First-principles data

Task: estimate the DFT-r2SCAN result for CdSnP14 (Pnma).
Answer: bulk modulus divided by modulus of rigidity 1.54, longitudinal wave velocity 3.98 km/s, shear sound velocity 2.35 km/s, average acoustic velocity 2.60 km/s, ΘD 274 K and minimum phonon thermal conductivity 0.60 W/m·K

Task: estimate the PET-OMat-S (machine-learned potential) result for CaMgAg4Si2S8 (Amm2).
Answer: formation energy per atom -0.72 eV/atom

Task: estimate the mTASK result for ZnTe (R-3m) (remark: doubtful).
Answer: electron effective mass m* 0.18 mₑ
In experiments on ZnTe (F-43m), the electron mass is 0.124 m_e.

Q: What does DFT-r2SCAN give for WN2 (R-3m)?
A: The formation energy per atom is 0.25 eV/atom.

Q: What does DFT-HSE06 give for chromium tribromide (CrBr3) (R-3)?
A: The maximum absolute local magnetic moment on Cr (atomic-sphere integration) is 2.93 μB.
As measured, it has an ordered moment of 2.74 μB (rhombohedral layered, for Cr, 6 K, neutron powder diffraction).

Task: estimate the DFT-r2SCAN result for Ca2HfO4 (Pbca) (T = 600 K).
Answer: 100 × F_cubic/F_harmonic at classical thermal displacements 21, percent of heat-carrying phonon scattering due to four-phonon processes 11 and 100 × κC/(κP + κC) 26

Task: estimate the DFT-r2SCAN result for the YAg/germanium (111) contact.
Answer: specific interfacial energy -0.98 J/m²

Q: What does DFT-HSE06 give for Na2SiSeO6 (R3) (ε_biax = +0.75% in the (11-20) plane)?
A: The calculated electronic band gap is 5.03 eV.